Simulation summary

Q: What does DFT-r2SCAN give for Br2O3Sr2Te (P1)?
A: The electronic contribution to the dielectric constant from r2SCAN is 3.12.

Q: What does DFT-HSE06 give for Bi2Li3Tb (P-3m1) (remark: 4f levels left out)?
A: The theoretical smallest direct band-gap energy E_g,dir is 1.17 eV.

Q: What does PET-MAD-S 1.6 (machine-learned potential) give for ScAlB2N4 (P3m1) (2 + 2 superlattice)?
A: The heat of formation is -0.9 eV per atom.

Q: What does PBE+D3(BJ) give for neutral Se on the W site (next to 6 Se) in ordered WS0.5Se1.5 (P3m1) (24-atom cell) (remark: doubtful)?
A: The M_tot per cell is 0.268 μ_B and the maximum spin magnetic moment on a single atom is 0.048 μ_B.

Q: What does r²SCAN+rVV10 give for CuPO2F2 (Cmcm)?
A: The magnetic moment per atom is 0.0 μB/atom.

Task: estimate the PBEsol with the coupling to phonons result for Sc3BSb (Pm-3m).
Answer: linear specific heat coefficient 7.67 mJ/(mol K²)

Q: What does DFT-HSE06 give for AlBr3 (Imm2)?
A: The theoretical smallest direct band-gap energy E_g,dir is 4.36 eV.

Task: estimate the r²SCAN+rVV10 result for CaGaGeH (P3m1).
Answer: ρ 4.42 g/cc, formation energy with respect to competing phases -34 meV per atom and E_coh 3.46 eV per atom

Q: What does PW91 give for tetragonal H2Mg (at 2.5 GPa)?
A: The V/N is 10 A^3/atom.
As measured, H2Mg (P42/mnm) at ambient pressure has a volume of 10.27 Å³/atom (diffraction).

Task: estimate the TPSS result for AlBN2 (P-4m2) (remark: doubtful).
Answer: harmonic average of the effective mass of holes over crystal directions 0.901 m_e

Task: estimate the DFT-HSE06 result for F2OP2Si (P1).
Answer: theoretical E_gap 1.5 eV

Q: What does PBEsol+DMFT at 600 K with U = 6.6 eV and a fixed double counting, paramagnetic give for MgFe4Al8 (I4/mmm) (u: 6.6, double counting: fixed, kelvin: 600)?
A: The gap in the paramagnetic DMFT spectral function is 0.0 eV, the DMFT mass renormalization is 1.5, the Sommerfeld constant per formula unit calculated within DMFT is 15.4 mJ/(mol K²), the largest screened local moment along one axis from paramagnetic DMFT is 0.3 μ_B and the maximum instantaneous local moment along a single axis (DMFT) is 1.64 μ_B.